monoclinic C2H4O2SSe (Pc, No. 7), under 4.5 GPa | rev-vdW-DF2 | electron band mass 0.85 mₑ
orthorhombic Sr3GeS4 (Pmn21, No. 31) | r²SCAN and r²SCAN+rVV10 | clamped-ion dielectric permittivity ε(∞) 5.21 | index of refraction 2.28 | n_max − n_min 0.087 | normal-incidence reflectance below the band gap 0.153 | electronic part of the polarisability (α_el) 29.4 Å³ per formula unit | maximum polar LO phonon wavenumber 313 cm⁻¹
monoclinic PdV2Se6 (C2/m, No. 12) | r²SCAN+rVV10 | position of the reflectivity dip 570 nm | reflectivity at the dip 42 %
orthorhombic AlO(OH) (Cmc21, No. 36) | r²SCAN+rVV10 | elastic stiffness constant C44 115 GPa | elastic stiffness constant C55 140 GPa | elastic stiffness constant C66 20.2 GPa
monoclinic TaS4(010) slab (C2/c, No. 15), terminated by S over 2 S, from the bulk band edges | r²SCAN+rVV10 | surface electron affinity (EA) 3.65 eV
monoclinic Y2Cu (C2/m, No. 12) | r²SCAN | magnetization 0.11 T | spin polarisation P(E_F) -5 %
tetragonal Bi2O2Se(103) slab (I4/mmm, No. 139), terminated by O over Bi | r²SCAN | surface relaxation Δz of the outer O atoms (relative to the slab center, outward positive) -0.05 Å
Rb2SnH4 (P21/m), 119Sn Mössbauer spectrum | r²SCAN | isomer shift (IS) at the Sn site relative to CaSnO3 or SnO2 2.14 mm/s | Mössbauer quadrupole splitting of tin 1.95 mm/s | V_zz at the Sn nucleus -23.5 ×10²¹ V/m² | (V_xx − V_yy)/V_zz at the Sn site 0.10
CuPt-ordered InAs0.5P0.5(11-20) slab, terminated by In2AsP over In2AsP | r²SCAN+rVV10 | azimuthally averaged tensile surface stress 0.5 N/m
brannerite-type MgV2O6 (C2/m, No. 12) | r²SCAN+rVV10 (remark: without LO-TO splitting) | maximum zone-center phonon frequency (no LO-TO splitting) 1042 cm⁻¹; vs measured: highest zone-centre phonon = 922 cm⁻¹ (monoclinic brannerite-type, powder, 300 K, Raman)
trigonal CoBPO4(OH)2 (P3121, No. 152) | r²SCAN+U | calculated direct gap E_g^dir 3.97 eV
tetragonal Ta3Ga2 (P4/mbm, No. 127), electron carriers | HSE06+SOC | Seebeck coefficient α for a doping density of 1e+18/cm³ at 600 K 15 uV/K | Seebeck coefficient α for a doping density of 1e+19/cm³ at 600 K 15 uV/K | Seebeck coefficient α for a doping density of 1e+20/cm³ at 600 K 15 uV/K | Seebeck coefficient α for a doping density of 1e+21/cm³ at 600 K 17 uV/K
monoclinic SrTeO4 (P2/c, No. 13) | HSE | calculated band-gap energy 3.74 eV
amorphous Ga27Se46Te27 | r²SCAN+rVV10 (remark: a learned potential made the glass) | mass per unit volume 4.936 g/cm3 | Young modulus 24.282 GPa | average number of nearest neighbors per atom 2.853 | mean bond length 2.519 Å | energy of formation -0.349 eV/atom
orthorhombic Ba4PdTi2O10 (Cmce, No. 64), for T = 300 K | r²SCAN | upper cut-off frequency enclosing 50% of the integrated spectral thermal conductivity κ(ω) 56 cm⁻¹ | upper cut-off frequency enclosing 90% of the integrated spectral thermal conductivity κ(ω) 349 cm⁻¹
Sr2RuSbO6 (P21/c) | r²SCAN | V_zz at the Sr nucleus 4.99 ×10²¹ V/m² | (V_xx − V_yy)/V_zz at the Sr site 0.89 | size of the Sr NMR quadrupolar coupling C_Q 36.8 MHz | highest pure quadrupole resonance frequency of strontium 5.72 MHz | V_zz at the Ru nucleus -16.9 ×10²¹ V/m² | (V_xx − V_yy)/V_zz at the Ru site 0.40